{"compound": "6H-perovskite Ba3ZnSb2O9", "system": "free carriers (electrons)", "method": "HSE06 with spin–orbit coupling", "thermopower at 600 K for a doping level of 1e+18 cm⁻³ [uV/K]": -438, "thermopower at 600 K for a doping level of 1e+19 cm⁻³ [uV/K]": -246, "thermopower at 600 K for a doping level of 1e+20 cm⁻³ [uV/K]": -91}
{"compound": "Ca2Au2InGa3", "space_group": "Cm", "method": "r2SCAN meta-GGA", "absorptive part of the interband relative permittivity at 3 eV": 15, "absorptive part of the interband relative permittivity at 5 eV": 5.2}
{"compound": "RbLi2BO3", "space_group": "Pnma", "method": "r²SCAN+rVV10", "calculated min. direct gap [eV]": 5.14}
{"compound": "WNi5Al4", "space_group": "P4/mmm", "system": "biaxial ε∥ = +1.5%, (001) plane", "method": "r2SCAN meta-GGA", "cell parameter a [Å]": 2.839, "unit-cell parameter c [Å]": 15.01, "ρ [g/cm³]": 8.034, "⟨dNN⟩ [Å]": 2.487, "smallest first-neighbour distance of tungsten [Å]": 2.639, "distance from tungsten to the furthest atom in its first coordination sphere [Å]": 2.839}
{"compound": "cadmium polonide", "space_group": "F-43m", "method": "r²SCAN+rVV10", "modulus of rigidity (G) [GPa]": 10.9, "Young modulus [GPa]": 29.8, "ν": 0.37, "ρ [g/cm³]": 7.08, "bulk modulus [GPa]": 37.4, "elastic anisotropy index Aᵁ": 1.1, "measured": "density 7.2 g/cm³ (sphalerite)"}
{"compound": "ZrSnS2Te2", "space_group": "P3m1", "system": "uniaxial strain ∥ [11-20]: +1.5%", "method": "DFT-LDA", "D(E) averaged from about 0.2 eV below to about 0.2 eV above EF [states/eV per atom]": 0.254, "strain energy per atom [meV/atom]": 1.223, "uniaxial stress σ (positive in tension) [GPa]": 0.911}
{"compound": "NaBiO2", "space_group": "C2/c", "method": "r2SCAN meta-GGA", "frequency of the highest polar LO mode [cm⁻¹]": 589}
{"compound": "LS2", "space_group": "Ccc2", "system": "temperature: 600 K", "method": "r2SCAN meta-GGA", "lattice thermal conductivity [W/(m·K)]": 4.3, "lattice contribution to thermal conductivity in the isotopically pure limit [W/(m·K)]": 4.3, "polycrystalline lattice thermal conductivity (100 nm grain size) [W/(m·K)]": 3.4, "lattice thermal diffusivity [mm²/s]": 1.4, "CV/V [MJ/(m³ K)]": 3.16, "heat-capacity-weighted anharmonic linewidth (% of frequency)": 3.9}
{"compound": "ZrCoAl", "space_group": "Pnma", "method": "r2SCAN meta-GGA", "Fermi-level density of states [per eV per atom]": 0.65}
{"compound": "HfTiO4", "space_group": "P1", "system": "electrons", "method": "r²SCAN with spin–orbit coupling", "remark": "The electrons are so heavy that they may hop rather than move in bands, which the calculation assumes", "thermopower at 900 K for a doping level of 1e+18 cm⁻³ [uV/K]": -804, "thermopower at 900 K for a doping level of 1e+19 cm⁻³ [uV/K]": -606, "thermopower at 900 K for a doping level of 1e+20 cm⁻³ [uV/K]": -407, "thermopower at 900 K for a doping level of 1e+21 cm⁻³ [uV/K]": -209}
{"compound": "CaNb2O4", "space_group": "Pbcm", "method": "r²SCANh", "V/N [A^3/atom]": 12.5, "measured": "volume 12.55 Å³/atom (diffraction)"}
{"compound": "Al3Sb2As", "space_group": "Cmcm", "system": "+2.4% uniaxial strain along [001]", "method": "mBEEF", "D(E) averaged from about 0.4 eV below to about 0.4 eV above EF [states/eV per atom]": 0.338}
{"compound": "Ba2SiSe4", "space_group": "P21/m", "system": "Si on Se's site, site 2e at 0.59 0.25 0.36", "method": "r²SCAN+rVV10 with HSE06 band edges", "0–0 transition energy for hole capture starting from charge state -1 [eV]": 1.85, "lattice reorganization energy λ (h⁺ capture, initial q = -1) [eV]": 0.45, "average phonon energy ⟨ħω⟩ for hole trapping at a defect of charge -1 [meV]": 28, "lower bound to the Huang-Rhys S factor for hole capture at a centre in charge state -1": 16.0, "classical hole capture barrier (q = -1) [eV]": 1.11, "free-to-bound emission peak (radiative hole capture, initial q = -1) [eV]": 1.40}
{"compound": "ZnS", "system": "Zr migration by the interstitial mechanism, zinc-blende, charge +2", "method": "RPA+ on r²SCAN's orbitals", "remark": "this method missed its lab check", "Em (3D) [eV]": 0.78}
{"compound": "Mg5MnPt6", "space_group": "Immm", "method": "r2SCAN meta-GGA", "ΔEf [eV atom⁻¹]": -0.87}
{"compound": "GaAl2N3", "space_group": "Immm", "system": "+1.5% biaxial strain in the (010) plane, other dimensions held", "method": "r2SCAN meta-GGA", "strain energy per atom [meV/atom]": 6.767, "average of the two in-plane principal stresses (tension taken as positive) [GPa]": 8.327}
{"compound": "Cs2LiInCl6", "space_group": "Fm-3m", "method": "DFT (PBEsol)", "remark": "doubtful", "harmonic average of the effective mass of holes over crystal directions [m₀]": 1.325}
{"compound": "Ti2MnIr2ZnAl2", "space_group": "P-4m2", "method": "r2SCAN meta-GGA", "maximum ρλ over the transport axes [×10⁻¹⁶ Ω m²]": 26.5}
{"compound": "Sr2PdGa2", "space_group": "C2/m", "method": "r2SCAN meta-GGA", "second-order elastic constant C44 [GPa]": 18.5, "second-order elastic constant C55 [GPa]": 23.5, "second-order elastic constant C66 [GPa]": 16.3, "second-order elastic constant C15 [GPa]": 0.6, "second-order elastic constant C25 [GPa]": 7.0, "second-order elastic constant C35 [GPa]": -3.7}
{"compound": "TeSe2", "space_group": "P2_1", "method": "r²SCAN+rVV10 and r²SCAN", "remark": "signs depend on the cell's orientation", "e34 [C/m²]": -0.12, "e36 [C/m²]": 0.17}
{"compound": "Cu2ZnMnS4", "space_group": "I-42m", "method": "r2SCAN meta-GGA", "ΔEf [eV atom⁻¹]": -0.64}
{"compound": "rhombohedral erbium oxide fluoride", "system": "free carriers (electrons)", "method": "r²SCAN with spin–orbit coupling", "thermopower at 300 K for a doping level of 1e+18 cm⁻³ [uV/K]": -666, "thermopower at 300 K for a doping level of 1e+19 cm⁻³ [uV/K]": -467, "thermopower at 300 K for a doping level of 1e+20 cm⁻³ [uV/K]": -269, "thermopower at 300 K for a doping level of 1e+21 cm⁻³ [uV/K]": -82}
{"compound": "Fe5Rh2Pd2", "space_group": "C2/m", "method": "r2SCAN meta-GGA", "Fermi-level density of states [per eV per atom]": 0.71}
{"compound": "yttrium scandium gallium garnet (Y3Sc2Ga3O12)", "method": "r2SCAN meta-GGA", "√⟨u²⟩ per Cartesian component for Y at 298 K [Å]": 0.066, "√⟨u²⟩ per Cartesian component for Sc at 298 K [Å]": 0.063, "√⟨u²⟩ per Cartesian component for Ga at 298 K [Å]": 0.063, "√⟨u²⟩ per Cartesian component for O at 298 K [Å]": 0.074}
{"compound": "GdHg3", "space_group": "P6_3/mmc", "method": "DFT (PBEsol)", "remark": "the magnetic order is undecided", "net magnetic moment μ [μB/atom]": 1.78}
{"compound": "SrZn2Ga5", "space_group": "Immm", "method": "r2SCAN meta-GGA", "R at λ = 450 nm [%]": 74, "R at λ = 550 nm [%]": 74, "R at λ = 633 nm [%]": 74, "R at λ = 650 nm [%]": 73}
{"compound": "LaRu2GeAs", "space_group": "I4mm", "system": "99Ru Mössbauer spectrum", "method": "r2SCAN meta-GGA", "Ru Mössbauer shift δ (w.r.t. Ru metal) [mm/s]": -0.52, "Mössbauer quadrupole coupling of ruthenium [mm/s]": 0.09, "Ru-site Vzz [×10²¹ V/m²]": 1.20, "Ru quadrupolar asymmetry parameter ηQ": 0.83}
{"compound": "AuAgSe4", "space_group": "P2/c", "method": "r2SCAN meta-GGA", "remark": "without LO-TO splitting", "highest phonon wavenumber at q = 0 (without LO–TO splitting) [cm⁻¹]": 244}
{"compound": "CaHg2", "space_group": "P6/mmm", "method": "r2SCAN meta-GGA", "vF,rms [×10⁶ m/s]": 0.80, "ħω_ln [meV]": 5.9, "Allen–Dynes root-mean-square phonon frequency ω2 [meV]": 9.1, "product λ⟨ω²⟩ of electron-phonon coupling strength and mean-square phonon energy [meV²]": 40, "λ-weighted median phonon energy [meV]": 4.7, "highest phonon energy ħω_max [meV]": 25}
{"compound": "RbCrVO3F3", "space_group": "P3", "method": "r²SCAN+U", "remark": "the magnetic order is undecided", "maximum on-site magnetic moment [Bohr magnetons]": 2.38, "μ_0M_s [T]": 0.25, "energy of the lowest non-ferromagnetic order relative to the ferromagnetic state [meV per magnetic atom]": 0.0}
{"compound": "Ba2ZnSnSe5", "space_group": "Cmc2_1", "method": "r²SCAN+rVV10", "calculated min. direct gap [eV]": 0.29, "calculated energy gap including spin-orbit interaction [eV]": 0.23}
{"compound": "ruthenium oxide", "space_group": "P4_2/mnm", "system": "biaxial ε∥ = +0.5%, (110) plane", "method": "MS-B86bl", "V/N [A^3/atom]": 10.7, "measured": "unstrained RuO2 (P42/mnm): volume 10.45 Å³/atom (diffraction)"}